Computed values

K2PdP2 (Cmcm) was studied in r²SCAN+rVV10, where its modulus of elasticity in shear equals 14.8 GPa, its Young modulus equals 37.8 GPa, its ν equals 0.27, its ρ_calc equals 3.19 g/cc, its bulk modulus B equals 27.7 GPa and its A^U equals 1.2. As measured, K2PdP2 (Cmcm) has a density of 3.142 g/cm³ (K2PdAs2 type, X-ray). Within DFT (r2SCAN), Cu3AsS4 (I-42m) is found to have a modulus of elasticity in shear of 35.7 GPa, a Young modulus of 93.6 GPa, a ν of 0.31, a ρ_calc of 4.51 g/cc, a bulk modulus B of 82.1 GPa and an A^U of 0.84. Measurements on it find a density of 4.4 g/cm³ (luzonite). Measurements on Cu3AsS4 (phase not stated) find a shear modulus of 47.5 GPa (298 K, ultrasound) and a Young's modulus of 132 GPa (298 K). Within DFT (r2SCAN), ScIn2Ga3O9 (P6_3cm) is found to have a modulus of elasticity in shear of 81 GPa and a Young modulus of 212 GPa. ThRu3Si2 (P6/mmm) was studied in DFT (r2SCAN), where its modulus of elasticity in shear equals 98.4 GPa, its Young modulus equals 255 GPa, its ν equals 0.30, its ρ_calc equals 10 g/cc, its bulk modulus B equals 207 GPa and its A^U equals 0.48. NbAs2 (C2/m) was studied in DFT (r2SCAN), where its modulus of elasticity in shear equals 97.8 GPa, its Young modulus equals 236 GPa, its ν equals 0.21, its ρ_calc equals 7.38 g/cc, its bulk modulus B equals 133 GPa and its A^U equals 0.26. In the lab, it shows a density of 7.41 g/cm³ (monoclinic). Within DFT (r2SCAN), Ni3InSnS2 (R-3m) is found to have a modulus of elasticity in shear of 37.0 GPa, a Young modulus of 96.2 GPa, a ν of 0.30, a ρ_calc of 6.93 g/cc, a bulk modulus B of 80.4 GPa and an A^U of 0.28. RbVF4·2H2O (C2/c) was studied in r²SCAN+U, where its modulus of elasticity in shear equals 10.7 GPa, its Young modulus equals 28.2 GPa, its ν equals 0.31, its ρ_calc equals 2.93 g/cc, its bulk modulus B equals 23.2 GPa and its A^U equals 0.75. gamma-P3N5 was studied in DFT (r2SCAN), where its modulus of elasticity in shear equals 129 GPa, its Young modulus equals 299 GPa, its ν equals 0.16, its ρ_calc equals 3.61 g/cc, its bulk modulus B equals 122 GPa and its A^U equals 2.1. When it is measured, the density is 3.65 g/cm³ (γ) and the bulk modulus is 130.3 GPa (powder, high-pressure XRD).